First-principles data

crystal  space group  case  method  remark  result  experiment
Cu2BeSiTe4  I-42m  (112) surface  r²SCAN+rVV10  may be polar  surface energy 0.59 J/m²  -
Ba2CaPd3O6  Fmmm  -  r²SCAN with spin–orbit coupling  -  undoped conductivity over relaxation time (900 K) 0.00030 ×10¹⁸ per Ω m s  -
Si68N24O8 glass (2.502 g/cc)  -  -  r2SCAN  a learned potential made the glass  static dielectric constant 12.880  -
Na2Lu2B2TeO10  P2_1/c, monoclinic  -  HSE06  -  electronic permittivity 3.09; refractive index 1.76; birefringence 0.022; reflectance below the gap 0.076; electronic polarisability 19.4 Å³ per formula unit  -
Na2NpSe3  C2/m, monoclinic  237Np Mössbauer spectrum  r²SCAN+rVV10  -  isomer shift against NpAl2 (Np) 1 mm/s  -
BaSO4  P2_1/c, monoclinic  -  r2SCAN  -  quadrupole coupling size (S) 1.18 MHz; highest NQR line (S) 0.605 MHz  BaSO4 (Pnma): quadrupole coupling = 1.76 MHz (for S, for ³³S, by solid-state NMR)
CoNiAl2  Fm-3m  -  r2SCAN  -  density 6.09 g/cm³; energy above competing phases -5 meV/atom; cohesive energy 4.75 eV/atom; states at Fermi level 0.21 per eV per atom  -
P63/mmc Tb(10-11) on Fm-3m NaH(100)  -  -  r²SCAN+rVV10 with HSE06 band edges  this method failed a lab check: a barrier's change between two metals on one substrate; 4f levels left out  electron barrier 0.869 eV; hole barrier 4.03 eV  -
LaAu5F8  I-4m2, tetragonal  on the lattice of LaAg5F8  HSE06  without LO-TO splitting  top optical phonon 417 cm⁻¹  -
Cr3Si4O12  P1, triclinic  -  r²SCAN+U+rVV10  the magnetic order is undecided  net moment 0.11 μB per atom  -
Pb6SiO8  F-43m, cubic  -  SevenNet-0 (machine-learned potential)  -  shear modulus (Hill average) 12.86 GPa; Young's modulus (Hill average) 32.81 GPa; elastic constant C11 35.81 GPa; elastic constant C12 18.59 GPa; elastic constant C44 16.84 GPa; Poisson's ratio (Hill average) 0.275  -
Ge3SeS2  P21/m  -  r²SCAN and r²SCAN+rVV10  -  electronic permittivity 12.7; ionic permittivity 12.2; refractive index 3.56; birefringence 0.480; reflectance below the gap 0.315; electronic polarisability 24.7 Å³ per formula unit  -
Ta6C  P-31m, trigonal  -  LDA  -  energy of formation -0.04 eV per atom  -
HoZn2  Imma, orthorhombic  -  r2SCAN  -  mean Bader charge (Ho) 1.52 e; mean Bader charge (Zn) -0.76 e  -
Ca4In2N  I4_1/amd, tetragonal  -  PBEsol  -  bulk modulus 48 GPa  -
Y3Zr2N4  P-3m1, trigonal  -  PET-OMAD-S (machine-learned potential)  -  energy of formation -1.72 eV per atom  -